Calculations on FGaS [R3m, rhombohedral] (external pressure of 4 GPa) with rVV10 yield a wavenumber of the lowest-lying optical phonon at the Brillouin zone centre (negative if imaginary) of 115.3 cm-1.
With r²SCAN with HSE06 band edges, we obtain for interstitial Cu in cerussite (PbCO3) [Pnma] a (2+/3+) CTL below the CBM of 4.39 eV, a (+/2+) CTL above the VBM of 1.47 eV, a (+/2+) CTL below the CBM of 3.16 eV, a (-/+) CTL above the VBM of 3.92 eV and a (-/+) CTL below the CBM of 0.71 eV.
Calculations on NiPt(NH3)4(C2O4)2·4H2O [I222, orthorhombic] with r²SCAN+U+rVV10 yield a Curie-Weiss temperature θ_CW of -1.4 K.
With r²SCAN, we obtain for BO3PSr3 [P6_3/mmc, hexagonal] a static ε_r of 11.9.
With r²SCAN+U shifted to the HSE06 gap, we obtain for SrCa2VF8 [P2/m] a long-wavelength refractive index of 1.50, a high-frequency relative permittivity of 2.24, an index of refraction n for 589 nm light of 1.51, a long-wavelength Δn of 0.011, a birefringence (λ = 589 nm) of 0.011 and a V_d of 83.
With r²SCAN, we obtain for AlAuSc2 [P4/mmm, tetragonal] a bare Drude plasma energy of 3.85 eV, a minimum unscreened plasma energy over polarizations of 3.61 eV, an energy of the lowest-lying plasmon of 12.57 eV, a percentage of solar radiation absorbed by an opaque slab of 46 %, a light transmittance τ_v of a 10 nm layer of 31 % and an energy width ΔE of the hyperbolic window of 0.00 eV.
Calculations on non-crystalline Y2O3-doped ZrO2 (4.7 mol% Y2O3) with r²SCAN with HSE06's shift (remark: a learned potential made the glass) yield a theoretical optical band gap E_g from the Tauc plot of 5.088 eV and a real part of the refractive index at 633 nm of 2.192.
With r²SCAN+rVV10 with HSE06 band edges, we obtain for CaMoO4(001) (I4_1/a)/La2Si2O7(011) (P2_1/c) a valence band discontinuity ΔE_v (positive if higher in CaMoO4) of -0.95 eV and a conduction band discontinuity ΔE_c (positive if higher in CaMoO4) of -3.08 eV.
Calculations on non-crystalline Si0.73H0.27 (2.090 g/cc) with r²SCAN+rVV10 (remark: a learned potential made the glass) yield a κ_min (Cahill-Pohl, 300 K) of 1.1 W/m·K, a high-temperature amorphous limit of thermal conductivity (Cahill–Pohl) of 1.3 W/m·K, a longitudinal elastic wave speed of 6.89 km/s and a transverse sound speed c_T of 3.95 km/s.
With SevenNet-0 (machine-learned potential), we obtain for AlMg3N3 [P4/mmm, tetragonal] a wavenumber of the lowest-lying optical phonon at the Brillouin zone centre (negative if imaginary) of 124.0 cm-1.
Calculations on AgNb14O36 [Immm, orthorhombic] with r²SCAN yield an Ag 4d projected DOS at the Fermi level (states/eV per Ag atom) of 0.12, a Nb 4d projected DOS at the Fermi level (states/eV per Nb atom) of 0.007 and an O 2p projected DOS at the Fermi level (states/eV per O atom) of 0.091.
Calculations on Ba2GePd3Sn4 [P-4m2, tetragonal] with r²SCAN yield a density of states at the Fermi level of 0.45 per eV per atom.
Calculations on BaSnS2 [P21/m] with GGA-PBEsol yield a wavenumber of the lowest-lying optical phonon at the Brillouin zone centre (negative if imaginary) of 27.87 cm-1.
Calculations on BCaPd2Rh [P4/mmm, tetragonal] with r²SCAN yield a reflectivity at 450 nm of 59 %, a reflectivity at 550 nm of 61 %, a reflectivity at 633 nm of 60 % and a reflectivity at 650 nm of 60 %.
Calculations on the point defect Al_{Sn} in Mg6O8Sn [Fm-3m, cubic] with r²SCAN with HSE06 band edges (remark: further charges may be stable; The perfect crystal gains by a distortion that a defect or a carrier set off in another calculation, so it is probably unstable at 0 K, and these numbers are for the undistorted form) yield a zero-phonon line (ZPL) for electron capture at q = 0 of 3.91 eV, a relaxation energy for electron capture in charge state 0 of 1.56 eV, an avg. phonon energy (e⁻ capture at q = 0) of 62 meV, a lower bound on the Huang–Rhys factor S for electron capture in charge state 0 of 25.3, a classical NMP barrier (e⁻ capture, initial charge state 0) of 0.88 eV and an emission peak energy for radiative electron capture in charge state 0 of 2.35 eV.
Calculations on CsGaSe2-mC64 [C2/c] with r²SCAN+rVV10 yield an effective mass of electrons at an angle of 4° to the normal of the ab plane of 0.42 m₀ and a conduction-band effective mass normal to that direction of 0.23 m₀.
Calculations on Tl2Mn2Cl7 [C2/m] with r²SCAN+U+rVV10 yield a Néel temperature T_N of 137 K, a molecular-field ordering temperature of 586 K, a Curie-Weiss temperature θ_CW of 390 K, a bandwidth of spin-wave excitations of 123 meV, a maximum magnon velocity v_max of 9.1 km/s and a slowest magnon speed of 4.0 km/s.
With HSE, we obtain for Al2MgS2Se2 [P-4, tetragonal] (2/2 SL) a theoretical energy band gap of 4.05 eV.
With r²SCAN, we obtain for the HgNaO4P (100) surface [Cmcm, orthorhombic] (O termination above NaHgPO2, from the bulk band edges) a surface electron affinity χ of 4.84 eV.
With r²SCAN, we obtain for LaCF [C2/m] a compression modulus of 90 GPa.
Calculations on HfCuAl [Imma] with r²SCAN yield an enthalpy of formation of -0.40 eV atom⁻¹.
With AM05, we obtain for Pt2Si [I4/mmm] (+2% uniaxial strain along [001]) an atomic volume of 15.3 Å³ per atom. In experiments on unstrained Pt2Si (I4/mmm), the volume is 15.49 Å³/atom (diffraction).
Calculations on TeO2 [Fdd2] (+2% biaxial strain in the (001) plane) with r²SCAN yield a wavenumber of the lowest-lying optical phonon at the Brillouin zone centre (negative if imaginary) of 129.3 cm-1, a relative permittivity ε_r (electronic contribution, averaged over directions) of 4.405 and a n_avg (long-wavelength limit, mean over directions) of 2.099. In experiments on unstrained TeO2 (P41212), the refractive index is 2.35. In experiments on unstrained TeO2 (alpha, tetragonal paratellurite, P41212), the electronic permittivity is 5.38 (single crystal, along c, 300 K, FT-IR reflectance).
Calculations on RuSc2Zn2 [I4/mmm, tetragonal] with r²SCAN yield a Drude ħω_p (rms average over x, y and z) of 4.573 eV, an ω_p (basal plane) of 3.900 eV, a c-axis unscreened plasma energy of 5.686 eV, an orientation-averaged ρλ product of 18.08 10⁻¹⁶ Ω m², a resistivity–mean free path product in the basal plane of 26.53 10⁻¹⁶ Ω m² and a ρλ product along [001] of 11.05 10⁻¹⁶ Ω m².
With r²SCAN, we obtain for F4NaRh [P2_1/c, monoclinic] an enthalpy of formation of -2.23 eV atom⁻¹.
With GGA-PBEsol, we obtain for Hf4ZnP [I422] a compression modulus of 140 GPa.
Calculations on Cd2Cu9Ge [P4/mmm, tetragonal] with MACE-MPA-0 (machine-learned potential) yield an atomic volume of 13.7 Å³ per atom.
With r²SCAN+rVV10 with HSE06 band edges, we obtain for the point defect H_{i} in spinel CdSc2Se4 (in the growth limit that most favours this defect) (remark: further charges may be stable) a formation energy E_f of the defect with charge +1 for a Fermi level at the top of the valence band of 0.74 eV and a formation energy E_f of the defect with charge -1 for a Fermi level at the top of the valence band of 3.38 eV.
With r²SCAN, we obtain for AlIn2Pd9 [Immm, orthorhombic] ((001) biaxial strain, ε = +0.8%) a wavenumber of the lowest-lying optical phonon at the Brillouin zone centre (negative if imaginary) of 60.98 cm-1.
Calculations on AlB [Cmcm, orthorhombic] with r²SCAN yield an enthalpy of formation of 0.14 eV atom⁻¹.
Calculations on MgFeP [Pnma] with r²SCAN yield a phosphorus electric field gradient (V_zz) of 0.81 ×10²¹ V/m² and an EFG asymmetry (P) of 0.18.
With r²SCAN+rVV10 with HSE06 band edges, we obtain for the point defect v_{Se} in PSSe3Y [P-1, triclinic] (most favourable growth environment for this defect, position 2i, (x, y, z) = (0.12, 0.53, 0.77)) (remark: further charges may be stable) a formation energy E_f of the defect with charge +2 for a Fermi level at the top of the valence band of 0.48 eV, a formation energy E_f of the defect with charge +1 for a Fermi level at the top of the valence band of 0.59 eV and a formation energy E_f of the defect with charge 0 for a Fermi level at the top of the valence band of 1.14 eV.